First-principles data

compound  space group  case  functional  remark  result  experiment
monoclinic Pd6Ag3Sn  P2/m, monoclinic  temperature: 300  Boltzmann equation in r²SCAN  without scattering by electrons; metallic, and in good metals electrons carry most of the heat; the lattice part leaves out scattering by electrons, so may be too high  r2SCAN BTE lattice thermal conductivity at 300 K, averaged over x, y and z 3.57 W/m-K; smallest eigenvalue of the κL tensor at 300 K (r2SCAN-BTE) 3.28 W/m-K; lattice thermal conductivity anisotropy ratio κ_max/κ_min at 300 K (BTE, r2SCAN) 1.18  -
cubic CaF2  Fm-3m, cubic  interstitial hydrogen atom  HSE06  -  transition level ε(+1/-1) measured from the VBM 6.04 eV; transition level ε(+1/-1) measured down from the CBM 3.41 eV  -
tetragonal Sr2Zn3Ga4Si  P-4m2, tetragonal  -  r2SCAN  -  D(E) averaged from about 0.2 eV below to about 0.2 eV above EF 0.279 states/eV per atom  -
trigonal CsFe3(SeO3)2F6  P-3m1, trigonal  -  r²SCAN+U  -  Bader partial charge averaged over Cs sites 0.92 e; Bader partial charge averaged over Fe sites 2.09 e; Bader partial charge averaged over Se sites 2.11 e; Bader partial charge averaged over O sites -1.14 e; Bader partial charge averaged over F sites -0.76 e  -
tetragonal Pt2Ni (100)  I4/mmm, tetragonal  6.8 Å thick film  r2SCAN  -  calculated band gap Eg 0.00 eV  -
trigonal Mg3HgZn2Te6  P3m1, trigonal  silver-for-mercury substitution, 1 of 4 replaced  SevenNet-0 (machine-learned potential)  -  substitution energy E_sub 0.11 eV  -
HfS2 on ZnPS3  -  -  r²SCAN+rVV10 with HSE06 band edges  this method failed a lab check: barrier for holes  ΔEv (ZnPS3 relative to HfS2) 0.121 eV  -
monoclinic Ca3Au4P2  C2/m, monoclinic  -  r2SCAN  -  shear modulus 33.7 GPa; Young's modulus 88.0 GPa; Poisson ratio (ν) 0.30; ρ_calc 8.37 g/cm^3; bulk modulus of elasticity 68.2 GPa; AU 0.59  -
rhombohedral Cs4PbCl6  R-3c, rhombohedral  -  HSE06  -  calculated smallest direct gap 5.19 eV; calculated band-gap energy (incl. SOC) 4.47 eV; calculated direct gap Eg,dir with spin-orbit coupling included 4.47 eV  optical gap = 4.32 eV (polycrystal, optical absorption)
KNa3Pa4O12  Im-3  -  r2SCAN  -  E_above_hull 7 meV/atom; E_coh 6.51 eV/atom; ρ_calc 6.79 g/cm^3; SOC-corrected formation energy -3.345 eV/atom  -
orthorhombic Ag5Zn2Al  Pbam, orthorhombic  -  r2SCAN  -  unscreened free-carrier plasma energy ħω_p 7.83 eV; lowest principal unscreened plasma frequency 7.40 eV; localised surface plasmon Q factor (−ε1/ε2) for 633 nm light 1.0; αs (opaque sample) 20 %; T_lum (film thickness 10 nm) 27 %; hyperbolic window width 0.00 eV  -
CsPbRhF6  Imma  -  r²SCAN shifted to the HSE06 gap  -  threshold energy for direct absorption of 1 per micrometer 3.23 eV; calculated absorption onset energy minus bandgap 0.30 eV; threshold energy for direct absorption of 10 per micrometer 6.37 eV; direct optical absorption coefficient α at λ = 589 nm 0.00 per μm; ideal solar cell efficiency for a 0.5 μm thick absorber with direct absorption only 2.4 %  -